Simulation summary

crystal & space group & system & measured & theory & remark & top zone-centre optical mode [1/cm] \\
\hline
NiPTa4 & P4/mcc, no. 124 & - & - & r2SCAN & without LO-TO splitting & 382 \\
HfTiN2O & I4mm & +1.6% biaxial strain in the (110) plane, other dimensions held & - & r2SCAN & without LO-TO splitting & 758 \\
Pt3Se10SnZr & P3m1, no. 156 & external pressure of 1.5 GPa & - & rVV10 & without LO-TO splitting & 244 \\
C8MoSi3Ta4 & P3m1, no. 156 & - & - & PET-OMat-S (machine-learned potential) & without LO-TO splitting & 699 \\
GeSiTi & Cmcm, no. 63 & - & - & r2SCAN & without LO-TO splitting & 340 \\
CoPd2 & I4/mmm, no. 139 & - & - & MEAM (force field) & without LO-TO splitting & 290 \\
YBO2Se & Cmc21 & - & - & MACE-MPA-0+D3(BJ) (machine-learned potential) & without LO-TO splitting & 1454 \\
BaIrO6Si & P312, no. 149 & uniaxial strain ∥ [11-20]: -2% & - & PBEsol & doubtful; without LO-TO splitting & 738 \\
silicon dioxide (SiO2) & P6_322, no. 182 & uniaxially strained by +2.4% along [0001], zero transverse strain & unstrained SiO2 (rutile (stishovite), P42/mnm): highest zone-centre phonon 967 cm⁻¹ (Raman scattering) & Vashishta (force field) & without LO-TO splitting & 565 \\
diplatinum silicide (Pt2Si) & I4/mmm, no. 139 & - & - & HSEsol & without LO-TO splitting & 346 \\
Co4EuP3 & P4/mmm, no. 123 & - & - & r2SCAN & without LO-TO splitting & 427 \\
Mn3Zn11 & Immm, no. 71 & - & - & MACE-MPA-0 (machine-learned potential) & without LO-TO splitting & 241 \\
CHf2N3Nb2 & Pmmm, no. 47 & - & - & PBEsol & without LO-TO splitting & 674 \\
Ag4Ni & Immm, no. 71 & - & - & EAM (force field) & without LO-TO splitting & 188 \\
NiRh2O4 & I41/amd & - & - & r2SCAN+U & without LO-TO splitting & 611 \\
CaO8P2Zr & C2/m, no. 12 & using the SrZrP2O8 cell parameters & - & r2SCAN & without LO-TO splitting & 1190 \\